Computed values

Compound & Space group & System & Theory & Remark & V/N [A^3/atom] & measured \\
\hline
BiAgTe2 & R-3m, rhombohedral & - & r2SCAN & - & 30 & BiAgTe2 (P-3m1): volume = 29.89 Å³/atom (diffraction) \\
Mg3AgSe4 & Pm-3m, cubic & - & r2SCAN+rVV10 & - & 20 & - \\
Al2ZnNb & P4/mmm, tetragonal & - & r2SCAN & - & 15 & - \\
Cu4CaP2 & R-3m, rhombohedral & +1% biaxial strain in the (0001) plane & PBEsol & - & 15 & - \\
Ga3AlBAs5 & Cm & - & HSE06 & - & 21 & - \\
Al2Ni3ZnHf2 & P-4m2, tetragonal & - & r2SCAN-L & - & 14 & - \\
Zr3C2 & P-3m1, trigonal & - & r2SCAN & - & 16 & - \\
AlAu3Ag & Cm, monoclinic & - & EAM (force field) & doubtful: it relaxed to a cell whose proportions differ from the given one's by over 8% & 17 & - \\
Na2CeCo3F12 & R-3m & - & r2SCAN+U & - & 16 & - \\
Al2NbHf3C2 & P3m1, trigonal & - & r2SCAN & - & 16 & - \\
Pb3Y2O2 & I4/mmm, tetragonal & - & r2SCAN & - & 22 & - \\
Ba2Zn2Se3S & P1 & - & PET-OMat-S+D3(BJ) (machine-learned potential) & - & 34 & - \\
Be2SnSiAs4 & Pc & - & r2SCAN & - & 21 & - \\
In3Y9O2 & P-3m1, trigonal & - & r2SCAN & - & 24 & - \\
TiScNO2 & I212121, orthorhombic & - & r2SCAN+D3(BJ) & - & 11 & - \\
Al1.75Sc0.25O3 & R-3c & random alloy & r2SCAN & - & 9 & - \\
CuLa2SiN4 & P21/m, monoclinic & - & r2SCAN & - & 16 & - \\
orthorhombic perovskite ZrSrO3 & Pnma, orthorhombic & +2% biaxial strain in the (100) plane & r2SCAN & - & 14 & unstrained ZrSrO3 (Pnma): volume = 13.79 Å³/atom (diffraction) \\
CdSc2In & C2/m & - & r2SCAN+D3(BJ)-ATM & - & 22 & - \\
Sn2Cs6O7 & P21/c, monoclinic & - & r2SCAN & - & 26 & - \\
NaSrP3O9 & P-1 & - & r2SCAN & - & 13 & - \\
HgAcRbO3 & P21/m, monoclinic & - & r2SCAN & - & 23 & - \\
ordered CaHf0.5Zr0.5P2 & P2/m, monoclinic & - & PBEsol & - & 20 & - \\
La4Li4SiGe3 & C2 & - & PBEsol & - & 23 & - \\